{"compound": "MnCoNi2", "space_group": "P4/mmm", "method": "DFT (r2SCAN)", "saturation magnetic polarisation Js [T]": 1.76, "spin polarisation P(EF) [%]": -39}
{"compound": "CaCo(CO3)2", "space_group": "R-3", "method": "r2SCAN+U", "rate of change of the band gap with pressure [meV/GPa]": -6.2, "calculated band-gap deformation potential dE_g/d ln V [eV]": 0.61, "volume dependence of the magnetic moment, ∂ln m/∂ln V": 0.02, "B [GPa]": 99.7}
{"compound": "LiCe₅S₈", "space_group": "I4̄, no. 82", "method": "hybrid DFT (HSE06)", "calculated min. direct gap [eV]": 2.77}
{"compound": "eta-TiNi₃", "method": "PET-OMATPES (a learned potential that was trained on r2SCAN), at its own relaxed structure and not DFT's", "mean atomic volume [Å³ per atom]": 11.4, "expt.": "volume = 11.67 Å³/atom (diffraction)"}
{"compound": "wurtzite-derived Zn₂SbN₃", "method": "HSE06 with spin-orbit coupling", "electron density-of-states effective mass on the n side [mₑ]": 0.18, "calculated minimum direct gap minus fundamental gap [eV]": 0.00}
{"compound": "SrVF₅", "space_group": "C2/c, no. 15", "method": "r2SCAN+U", "shear elastic modulus [GPa]": 25.0, "E [GPa]": 67.1, "lateral contraction ratio ν": 0.34, "ρ [g/cc]": 3.44, "B [GPa]": 70.2, "Ranganathan–Ostoja-Starzewski anisotropy index": 8.1}
{"compound": "Zn3SSeTe", "space_group": "Imm2", "system": "(100) surface, 8.1 Å film", "method": "DFT (LDA)", "surface electron affinity [eV]": 4.08}
{"compound": "orthorhombic CsFeO₂", "method": "r2SCAN+U", "per-atom electron population of the occupied Cs(5p) states": 5.9, "occupied Cs 5p band centre relative to the VBM [eV]": -7.55, "per-atom electron population of the occupied Fe(3d) states": 5.8, "occupied Fe 3d band centre relative to the VBM [eV]": -4.38, "per-atom electron population of the occupied O(2p) states": 5.2, "occupied O 2p band centre relative to the VBM [eV]": -1.84}
{"compound": "LaOSe", "space_group": "I4₁/acd, no. 142", "system": "(116) facet", "method": "DFT (r2SCAN)", "surface formation energy [J m-2]": 0.56}
{"compound": "ZrPd₉Te₂", "space_group": "P4/mmm, no. 123", "method": "DFT (r2SCAN)", "ε1 at 633 nm": 6.1, "Im(ε) at 633 nm": 23}
{"compound": "3R-CuInO₂", "system": "+3% shear strain between [1-100] and [11-20]", "method": "hybrid DFT (HSE06)", "average nearest-neighbor distance ⟨dNN⟩ [Å]": 1.920, "shortest Cu–neighbor distance in the first coordination shell [Å]": 1.838, "longest Cu–neighbour distance in the first coordination sphere [Å]": 1.838}
{"compound": "AlSiON glass (22.8 at.% Al, 15.2 at.% Si, 57.1 at.% O and 5 at.% N)", "method": "r2SCAN+rVV10", "remark": "a learned potential made the glass", "average Born effective charge of Al [e]": 2.75, "average Born effective charge of N [e]": -2.06, "average Born effective charge of O [e]": -1.77, "average Born effective charge of Si [e]": 3.18}
{"compound": "Y2HfC2", "space_group": "P-3m1", "method": "r2SCAN+D4", "remark": "the magnetic order is undecided", "largest site-resolved magnetic moment [μ_B]": 0.03, "saturation magnetic polarisation Js [T]": 0.05, "modulus of the electron spin polarization P(EF) [%]": 16}
{"compound": "HfPt₉Zn₂", "space_group": "P4/mmm, no. 123", "method": "DFT (r2SCAN)", "interband part of Im ε(ω) at a photon energy of 3 eV": 16, "interband part of Im ε(ω) at a photon energy of 5 eV": 8.6}
{"compound": "Ba₂HfVO₆", "space_group": "I4/mmm, no. 139", "method": "r2SCAN+U", "Ba RMS displacement per axis at 0 K [Å]": 0.034, "Hf RMS displacement per axis at 0 K [Å]": 0.027, "V RMS displacement per axis at 0 K [Å]": 0.037, "O RMS displacement per axis at 0 K [Å]": 0.057}
{"compound": "Sr₅Ru₂N₇", "space_group": "P1̄, no. 2", "method": "DFT (r2SCAN)", "average QTAIM atomic volume of Sr [Å^3]": 18.1, "average QTAIM atomic volume of Ru [Å^3]": 13.9, "average QTAIM atomic volume of N [Å^3]": 17.7}
{"compound": "Cs2ZnBr4", "space_group": "Pnma", "method": "r2SCAN+rVV10", "rms displacement of Br along the a axis at 298 K [Å]": 0.185, "r.m.s. amplitude of vibration of bromine parallel to the b axis at 298 K [Å]": 0.208, "Br c-axis RMS displacement at 298 K [Å]": 0.218}
{"compound": "MgCd3O4", "space_group": "Cmmm", "method": "DFT (r2SCAN)", "static dielectric constant κ": 18.6}
{"compound": "Ca₂LaNbO₆", "space_group": "Pc, no. 7", "system": "substitutional cerium on the calcium site (Ce_Ca), site 2a at 0.23 0.25 0.75", "method": "r2SCAN with HSE06 band edges", "remark": "further charges may be stable", "number of unpaired electrons (q = +2)": 0.00, "number of unpaired electrons (q = +1)": 1}
{"compound": "Ce(CO₃)₂", "space_group": "I4̄2d, no. 122", "method": "DFT (r2SCAN)", "per-atom electron population of the occupied O(2p) states": 4.6, "occupied O 2p band centre relative to the VBM [eV]": -2.94}
{"compound": "B₄AsP₃", "space_group": "Cm, no. 8", "method": "PET-OMAD-S (machine-learned potential)", "polycrystalline P-wave velocity [km/s]": 9.406, "vt (polycrystal) [km/s]": 5.897, "Debye characteristic temperature from elastic data [K]": 843.0}
{"compound": "Ti4CoPd3", "space_group": "P4/mmm", "method": "DFT (r2SCAN)", "volume dependence of the magnetic moment, ∂ln m/∂ln V": 1.54, "B [GPa]": 157}
{"compound": "MgZn₃Hg₂Te₆", "space_group": "C2, no. 5", "method": "PET-OMat-S (machine-learned potential)", "lowest optical phonon frequency at Γ (imaginary shown as negative) [cm-1]": 24.41}
{"compound": "SiSeS", "space_group": "Cmmm, no. 65", "system": "at 300 K", "method": "r2SCAN+rVV10", "lattice thermal conductivity [W/m·K]": 7.7, "isotopically pure lattice thermal conductivity [W/m·K]": 8.1, "κ_lat (grain size 100 nm) [W/m·K]": 5.9, "phononic thermal diffusivity [mm²/s]": 5.4, "volumetric heat capacity at constant volume [MJ/(m³ K)]": 1.42, "heat-capacity-weighted anharmonic linewidth-to-frequency ratio in percent": 1.1}
{"compound": "Ba₃CrN₄", "space_group": "Pnma, no. 62", "method": "DFT (r2SCAN)", "electric field gradient (EFG) Vzz at chromium nuclei [×10²¹ V/m²]": 1.85, "Cr quadrupolar asymmetry parameter ηQ": 0.30, "absolute value of eQV_zz/h at the chromium nucleus [MHz]": 6.72, "position of the highest-frequency peak in the chromium NQR spectrum [MHz]": 3.41}
{"compound": "Fe3Ge", "space_group": "Pm-3m", "system": "(211) surface", "method": "DFT (r2SCAN)", "electron work function [eV]": 4.46}
{"compound": "K₃Pm₂TbSe₆", "space_group": "C2/m, no. 12", "method": "r2SCAN+rVV10 shifted to the HSE06 gap", "refractive index n for 589 nm light polarised normal to (001)": 2.32, "refractive index along the b axis at 589 nm": 2.51, "refractive index at 589 nm for light polarized along a": 2.51}
{"compound": "ZrTiRh2Sb2", "space_group": "Pm", "method": "DFT (r2SCAN)", "me* (⊥ ab) [mₑ]": 0.55, "electron effective mass along [010] [mₑ]": 0.94, "effective electron mass in the a direction [mₑ]": 0.99}
{"compound": "MoS₂", "space_group": "P6₃/mmc, no. 194", "system": "electron carriers", "method": "r2SCAN with spin–orbit coupling", "S at carrier concentration 1e+18 cm⁻³ and T = 600 K [μV/K]": -710, "S at carrier concentration 1e+19 cm⁻³ and T = 600 K [μV/K]": -512, "S at carrier concentration 1e+20 cm⁻³ and T = 600 K [μV/K]": -316, "S at carrier concentration 1e+21 cm⁻³ and T = 600 K [μV/K]": -142}
{"compound": "EuTl2", "space_group": "P63/mmc", "method": "DFT (r2SCAN)", "dν/dP of the highest-wavenumber mode [cm-1/GPa]": 5.3, "mode Grüneisen parameter γ(ω_max)": 1.70, "minimum phonon Gruneisen parameter with a low-frequency cutoff of 50 cm-1": 0.4, "bulk modulus B [GPa]": 35}
{"compound": "BaAlAs₂O₈", "space_group": "P3̄m1, no. 164", "method": "DFT-PBEsol", "mean atomic volume [Å³ per atom]": 14.7}
{"compound": "Mg₄PuN₅", "space_group": "I4/m, no. 87", "method": "DFT (r2SCAN)", "NN Pu–N separation [Å]": 2.04, "NN Mg–N separation [Å]": 2.15}